CaZrS3 in Pnma / r2SCAN / incompressibility 73 GPa
Cu$_2$NiO$_2$ in C2/c, monoclinic, ↑↓↑↓ spin order / LDA / calculated band gap 0.00 eV
CsCaHCl$_2$ in P4/mmm, tetragonal / r2SCAN+rVV10 / V/N 26.9 Å^3/atom
rocksalt strontia, oxygen self-interstitial (O$_{\mathrm{i}}$) / HSE06 / E(0/2−) - E$_{VBM}$ 3.18 eV / E$_{CBM}$ - E(0/2−) 1.61 eV
Pd$_8$SiGe$_3$ in I4mm, tetragonal / r2SCAN / density 9.951 g/cm3 / average nearest-neighbor distance ⟨d$_{NN}$⟩ 2.404 Å / lattice parameter a 5.362 Å / c lattice constant 12.74 Å / average distance from Si to its 9 nearest neighbors 2.584 Å / average distance from Ge to its 9 nearest neighbors 2.620 Å
YRhGaAl$_4$ in P4/mmm, tetragonal / r2SCAN / incompressibility 101 GPa
MgTiPt2Bi2 in I-42d / r2SCAN / V/N 21.8 Å^3/atom
2H-niobium disulphide, +2% [11$\bar{2}$0] uniaxial strain / LDA (remark: without LO-TO splitting) / maximum zone-center phonon frequency (no LO-TO splitting) 410 cm-1 [experiment: unstrained NbS2 (3-layer polytype, R3m): highest zone-centre phonon 450 cm⁻¹ (Raman spectroscopy)]
lutetium arsenate in I4$_1$/amd, tetragonal / r2SCAN / per-axis rms displacement of Lu atoms from equilibrium at 0 K 0.029 Å / per-axis rms displacement of As atoms from equilibrium at 0 K 0.033 Å / per-axis rms displacement of O atoms from equilibrium at 0 K 0.058 Å
Bi(01$\bar{1}$5)/CaTe(100) / r2SCAN+rVV10 with HSE06 band edges (remark: this method failed a lab check: a barrier's change between two metals on one substrate) / barrier height Φ$_{Bn}$ 1.21 eV / barrier height Φ$_{Bp}$ 0.81 eV
NiSiP$_2$ in P$\bar{4}$m2, tetragonal, atomic ordering with C222 symmetry / BEEF-vdW (remark: doubtful: it includes the strain energy of another functional's geometry) / energy difference ΔE with respect to the P$\bar{4}$m2 ordered configuration -0.043 meV per atom
NaLa$_2$(CO$_3$)$_3$F in P$\bar{6}$m2, hexagonal / r2SCAN / constant-volume specific heat (Cv, 298 K) 0.528 J/(g K)